First-principles data

PtTeI8 (space group P2) was studied in DFT-HSE06, where its calculated least direct gap equals 1.50 eV.
Within r2SCAN+rVV10, GaCl (space group Cmcm) is found to have a magnetic moment of 0.00 μB/atom.
silicon containing 10^20 boron atoms per cm³ and grown at 1200 °C was studied in r2SCAN, where its log10 of the holes per cm³ equals 20.00 and its supersaturation equals -0.0717 eV.
ThLaSb2 (space group R-3m) was studied in anisotropic Eliashberg theory in PBEsol, where its superconducting temperature by anisotropic Eliashberg theory equals 0.0 K.
Experimentally, In0.5Al0.5P (zincblende random alloy, F-43m) has a smallest direct gap of 2.6 eV (film, low-temperature optical absorption). AlInP2 (space group P-4m2) (-1.6% [110] uniaxial strain) was studied in DFT-HSE06, where its calculated band gap equals 2.13 eV.
Within DFT-r2SCAN, VCrReMn (space group P4/nmm) (no spin) is found to have a calculated band gap of 0.00 eV.
TcFeLaO6 (space group P1) was studied in DFT-r2SCAN, where its density equals 5.68 g/cm³, its cohesive energy equals 5.67 eV/atom and its states at Fermi level equals 0.24 per eV per atom.
Pt2IrCa3Ba3 (space group P-62m) was studied in DFT-r2SCAN, where its formation energy equals -0.58 eV/atom.
Within Boltzmann equation in r2SCAN, orthorhombic Ba2SiO4 (space group Pnma) (temperature: 300) is found to have a mean lattice thermal conductivity in r2SCAN at 300 K of 1.14 W/(m K), a lattice thermal conductivity in its worst direction at 300 K by the Boltzmann equation in r2SCAN of 1.02 W/(m K), a ratio of the best direction's lattice thermal conductivity to the worst's at 300 K by the Boltzmann equation in r2SCAN of 1.22, a mean width of the phonons, as a share of their frequency, at 300 K by the Boltzmann equation in r2SCAN of 4.9 % and a share of the lattice thermal conductivity that is tunnelling between modes at 300 K by the Boltzmann equation in r2SCAN of 28 %.
Within DFT-PBE, Rb2KFeF6 (space group Fm-3m) is found to have a formation energy of -2.61 eV/atom.
Ga3InLu2O9 (space group P63cm) was studied in r2SCAN, averaged at 300 K, where its mean hole mass equals 4.48 mₑ.
Experiment gives unstrained CdS (cubic, F-43m) a density of 4.82 g/cm³. Within DFT-PBEsol, zincblende CdS (space group F-43m) (+2.25% isotropic strain within the (110) plane) is found to have a density of 4.752 g/cm³, a mean distance to the nearest neighbour of 2.537 Å, a shortest distance from S to its first shell of neighbours of 2.537 Å, a longest distance from S to its first shell of neighbours of 2.547 Å and a strain normal to the (110) plane of -2.191 %.
ZrCs2Cl6 (space group Fm-3m) was studied in r2SCAN, of the electrons alone, at long wavelengths, where its refractive index equals 1.674 and its birefringence equals 0.000.
Within DFT-PBEsol, BiThAcTe (space group P4/mmm) is found to have a volume of 34.4 Å³/atom.
Nb3SI7 (space group P3m1) was studied in r2SCAN+D3, where its calculated least direct gap equals 0.66 eV.
1T-SnSSe (+3% isotropic strain within the (0001) plane) was studied in PBE+D3(BJ), where its bulk modulus equals 32 GPa.
Within DFT-HSE06, LaNaRb2Sb2 (space group P-4m2) is found to have a calculated band gap of 1.76 eV.
Y3NbO7 (space group Cmmm) (at 5 GPa) was studied in HSE06@PBE, where its calculated smallest direct gap equals 4.779 eV.
Within DFT-r2SCAN, TiNb2C3 (space group P-3m1) is found to have a lowest optical phonon at the zone centre (negative if imaginary) of 121.9 cm⁻¹.
Within DFT-r2SCAN, AuThN (space group P4/nmm) is found to have a volume of 20.3 Å³/atom.
Within DFT-r2SCAN, Pd2SrH2 (space group P6/mmm) is found to have a density of 7.08 g/cm³, a cohesive energy of 3.38 eV/atom and a states at Fermi level of 0.224 per eV per atom.
Sr4Ga3GeN2 (space group Pm) was studied in r2SCAN+rVV10, where its density equals 4.69 g/cm³, its energy above competing phases equals 24 meV/atom, its cohesive energy equals 3.81 eV/atom and its states at Fermi level equals 0.40 per eV per atom.
SrBaHfZrO6 (space group P4mm) (1 + 1 superlattice) was studied in PBE0@PBE, where its calculated band gap equals 5.95 eV.
YLaSi2 (space group I41md) was studied in DFT-r2SCAN, where its magnetic moment equals 0.12 μB/atom.
Sc3Zr3OsSn2 (space group P-62m) was studied in a learned potential, quasi-harmonic to first order, on a structure that the potential relaxed and DFT didn't, where its mean linear thermal expansion at 300 K by a learned potential equals 12.0 10⁻⁶/K, its mean Grüneisen parameter at 300 K by a learned potential equals 1.82, its thermal pressure coefficient at 300 K by a learned potential equals 3.30 MPa/K, its thermal expansion along a at 300 K by a learned potential equals -0.8 10⁻⁶/K, its thermal expansion along b at 300 K by a learned potential equals -0.8 10⁻⁶/K and its thermal expansion along c at 300 K by a learned potential equals 37.8 10⁻⁶/K.
Measurements on KNO3 (Pnma) find a density of 2.1 g/cm³ (298 K) and a cohesive energy of 1804.1 kJ/mol (enthalpy of atomisation at 298 K). alpha-KNO3 was studied in DFT-r2SCAN, where its density equals 2.16 g/cm³, its energy above competing phases equals -144 meV/atom and its cohesive energy equals 3.89 eV/atom.
A 2D sheet of SnGeSeTe (space group Pm) (1-layer slab) was studied in DFT-PBE, where its calculated band gap equals 0.57 eV.
Zn4BaLi7 (space group P-3m1) was studied in DFT-r2SCAN, where its volume equals 20.2 Å³/atom.
Zn2Si2AsP3 (space group P2221) was studied in r2SCANh, where its calculated band gap equals 1.81 eV.
Within DFT-r2SCAN, GaAg4Tm (space group P63mc) is found to have a density of 10.03 g/cm³ and a states at Fermi level of 0.131 per eV per atom.
When NaCl (Fm-3m) is measured, the band gap is 8.5 eV (NaCl type). Within GW (G0W0@PBE), rock-salt NaCl (space group Fm-3m) is found to have a calculated band gap of 8.12 eV.
Mg3Sb2 (space group P-3m1) (-1.5% [11-20] uniaxial strain) was studied in GW (G0W0@PBE), where its calculated smallest direct gap equals 1.744 eV.